First-principles data

| compound | symmetry | case | measured | functional | remark | result |
|---|---|---|---|---|---|---|
| cubic Mg2Si | - | [111] axis strained uniaxially by -1.6% | unstrained Mg2Si (antifluorite, Fm-3m): smallest direct gap 2.27 eV (E0 transition at k = 0, tentative assignment, electroreflectance) | B3LYP | doubtful: the step to a band edge, which was taken from another method's bands, may not hold here | calculated min. direct gap 3.050 eV |
| ferroelectric NaNO2 | - | +1% equibiaxial strain in (010), other strain components zero | unstrained NaNO2 (Imm2): optical gap 3.22 eV (77 K, optical absorption onset) | PBEsol | - | calculated min. direct gap 2.586 eV |
| CdHgOCl2 | P3m1 | - | - | rev-vdW-DF2 | - | exfoliation energy 12.8 meV/Å^2; monolayer electron affinity 5.77 eV |
| Zn2Pt3LiH | P4/mmm | - | - | r2SCAN | - | bulk resistivity at room temperature 4.2 uOhm cm |
| CdCN2 | R3m | - | - | r²SCAN+rVV10 | - | crystal density 4.86 g/cc; energy relative to the most stable decomposition products 22 meV/atom; cohesive energy per atom 4.69 eV per atom |
| SiC: 4H-SiC with 1 N added, and 1 C and 1 Si removed, in charge state −1, structure 1f5cc9 | - | - | - | PBEsol | - | relative energy (starting structure = 0) -0.28 eV |
| Sc2ZrC2 | R-3m | - | - | PBEsol with the coupling to phonons | - | electronic specific heat coefficient γ 5.96 mJ/(mol K²) |
| AgScCr2O8·2H2O | P-1 | - | volume 11.36 Å³/atom (diffraction) | r²SCAN+rVV10 | - | atomic volume 10.9 A^3/atom |
| NiPdSi4 | P4/mmm | - | - | PBEsol | - | calculated band gap 0.00 eV |
| Be2GeF6 | C2 | - | - | r²SCAN+rVV10 | - | crystal density 3.09 g/cc; energy relative to the most stable decomposition products 47 meV/atom; cohesive energy per atom 4.95 eV per atom |
| MoNbCu3O7 | R3m | nonmagnetic calculation | - | PBE | - | crystal density 1.11 g/cc; cohesive energy per atom 5.31 eV per atom |
| OsWB4 | Pmmn | - | - | r2SCAN | - | magnetization M 0.00 μ_B/atom |
| SnInLiSe4 | I-4 | - | - | r²SCAN+rVV10 | - | atomic volume 27.8 A^3/atom |
| CdBi2PbO6 | R3 | - | - | vdW-DF3-opt2 | - | magnetization M 0.00 μ_B/atom |
| Ga2PN | P3m1 | - | - | PET-OMAD-S (machine-learned potential) | - | atomic volume 15.5 A^3/atom |
| Zn2PtTi | Fm-3m | - | - | r²SCAN+rVV10 | - | solar absorption efficiency of a flat surface 51 % |
| ThIr4B4 | P42/n | - | - | r2SCAN | - | crystal density 14.71 g/cc; cohesive energy per atom 7.21 eV per atom; N(E_F) 0.30 per eV per atom |
| MnCdOF2 | I2_12_12_1 | - | - | r²SCAN+U | - | magnetization M 0.00 μ_B/atom |
| NbBiO4 | C2 | - | NbBiO4 (P-1): volume 13.55 Å³/atom (diffraction) | r2SCAN | - | atomic volume 15.5 A^3/atom |
| CV2 | - | (10-10)-oriented film, roughly 10 Å in thickness, outermost V sites occupied by Ta | - | PBE | - | D(E) averaged from about 0.2 eV below to about 0.2 eV above E_F 0.729 states/eV per atom; highest spin moment of any atom 0.000 Bohr magnetons |
| wurtzite InSb | P63mc | +2% biaxial strain in the (0001) plane, other dimensions held | unstrained InSb (ZnS type, F-43m): band gap 0.17 eV (298 K) | HSEsol | - | calculated band gap 0.00 eV |
| UCs2O2Br4 | P2_1/c | - | - | r2SCAN | - | formation energy -2.31 eV per atom |
| AlPO4 | I-43m | - | AlPO4 (rhombohedral): density 2.56 g/cm³ (298 K) | r2SCAN | - | crystal density 1.61 g/cc; energy relative to the most stable decomposition products 26 meV/atom; cohesive energy per atom 5.89 eV per atom |
| HfTaCN | P4/mmm | on the lattice of TiTaCN | - | MACE-MPA-0 (machine-learned potential) | without LO-TO splitting | highest-frequency Γ mode without LO–TO splitting 637 cm^-1 |